First-principles data

With a learned potential, at 300 K with vibrations, on a structure that the potential relaxed and DFT didn't, we obtain for YZn4Al4P8 (P-3m1) a finite-temperature volume V at 300 K (MLIP, vibrations included) of 20.01 Å³ per atom. With a learned potential, at 300 K with vibrations, on a structure that the potential relaxed and DFT didn't, we obtain for LuCo4B4 (P42/n) a finite-temperature volume V at 300 K (MLIP, vibrations included) of 10.04 Å³ per atom. Calculations on Tb2Pd2In (P4/mbm) with a learned potential, at 300 K with vibrations, on a structure that the potential relaxed and DFT didn't yield a finite-temperature volume V at 300 K (MLIP, vibrations included) of 21.86 Å³ per atom. With a learned potential, at 300 K with vibrations, on a structure that the potential relaxed and DFT didn't, we obtain for Mg2Ir5B2As (P4/mbm) a finite-temperature volume V at 300 K (MLIP, vibrations included) of 13.01 Å³ per atom. With a learned potential, at 300 K with vibrations, on a structure that the potential relaxed and DFT didn't, we obtain for TbTeBr (Pnma) a finite-temperature volume V at 300 K (MLIP, vibrations included) of 26.95 Å³ per atom. With a learned potential, at 300 K with vibrations, on a structure that the potential relaxed and DFT didn't, we obtain for La3TiBi2Sb3 (P63/mcm) a finite-temperature volume V at 300 K (MLIP, vibrations included) of 28.27 Å³ per atom. Calculations on filled skutterudite BaRu4Sb12 with a learned potential, at 300 K with vibrations, on a structure that the potential relaxed and DFT didn't yield a finite-temperature volume V at 300 K (MLIP, vibrations included) of 23.87 Å³ per atom. With a learned potential, at 300 K with vibrations, on a structure that the potential relaxed and DFT didn't, we obtain for MgNi3B2 (P6222) a finite-temperature volume V at 300 K (MLIP, vibrations included) of 10.00 Å³ per atom. With a learned potential, at 300 K with vibrations, on a structure that the potential relaxed and DFT didn't, we obtain for CdSe (cadmium(II) selenide) (F-43m) a finite-temperature volume V at 300 K (MLIP, vibrations included) of 27.96 Å³ per atom. In the lab, CdSe (P63mc) shows a volume of 28.05 Å³/atom (diffraction). With a learned potential, at 300 K with vibrations, on a structure that the potential relaxed and DFT didn't, we obtain for NaPdIn4 (Pmma) a finite-temperature volume V at 300 K (MLIP, vibrations included) of 23.21 Å³ per atom. Calculations on Ca4Pd7Ge6 (Im-3m) with a learned potential, at 300 K with vibrations, on a structure that the potential relaxed and DFT didn't yield a finite-temperature volume V at 300 K (MLIP, vibrations included) of 18.23 Å³ per atom. With a learned potential, at 300 K with vibrations, on a structure that the potential relaxed and DFT didn't, we obtain for Mg2Pd5ZnB2 (P4/mbm) a finite-temperature volume V at 300 K (MLIP, vibrations included) of 13.37 Å³ per atom. With a learned potential, at 300 K with vibrations, on a structure that the potential relaxed and DFT didn't, we obtain for Y2Au2Bi (P42/mnm) a finite-temperature volume V at 300 K (MLIP, vibrations included) of 23.79 Å³ per atom. Calculations on SrAu4Cd2 (I4/mmm) with a learned potential, at 300 K with vibrations, on a structure that the potential relaxed and DFT didn't yield a finite-temperature volume V at 300 K (MLIP, vibrations included) of 20.60 Å³ per atom. Calculations on CuSc2S4 (Fd-3m) with a learned potential, at 300 K with vibrations, on a structure that the potential relaxed and DFT didn't yield a finite-temperature volume V at 300 K (MLIP, vibrations included) of 20.00 Å³ per atom. Calculations on NaZr3N4 (Pm-3m) with a learned potential, at 300 K with vibrations, on a structure that the potential relaxed and DFT didn't yield a finite-temperature volume V at 300 K (MLIP, vibrations included) of 11.83 Å³ per atom. With a learned potential, at 300 K with vibrations, on a structure that the potential relaxed and DFT didn't, we obtain for La3VSb5 (P63/mcm) a finite-temperature volume V at 300 K (MLIP, vibrations included) of 27.23 Å³ per atom.